First-principles data

When B2 AgLa is calculated with DFT (r2SCAN), the Fermi velocity averaged over the Fermi surface is 5.355 10⁵ m/s, the modulus of rigidity (Hill average) is 15.54 GPa, the Hill-averaged Young's modulus is 42.64 GPa, the elastic stiffness constant C11 is 67.45 GPa, the elastic stiffness constant C12 is 49.25 GPa and the elastic stiffness constant C44 is 22.25 GPa. Experimentally, it has a C11 of 60.3 GPa (270 K, elastic constant measurement), a C12 of 43.2 GPa (270 K, elastic constant measurement) and a C44 of 20.9 GPa (270 K, elastic constant measurement).

When CaPtLi2 in P4/mmm (cell parameters taken from CaPtAu2) is calculated with hybrid DFT (HSE06) (remark: doubtful), the Fermi velocity averaged over the Fermi surface is 5.873 10⁵ m/s.

When NiAs-type scandium monotelluride in P6_3/mmc (+3% [11-20] uniaxial strain, lateral dimensions fixed) is calculated with DFT-PBEsol (remark: doubtful), the Fermi velocity averaged over the Fermi surface is 2.952 10⁵ m/s.

We ran hybrid DFT (HSE06) on AuInGa2 in P4/mmm (remark: doubtful) and found that its Fermi velocity averaged over the Fermi surface is 11.21 10⁵ m/s.

We ran hybrid DFT (HSE06) on Ti3In in Pm-3m (remark: doubtful) and found that its Fermi velocity averaged over the Fermi surface is 2.780 10⁵ m/s.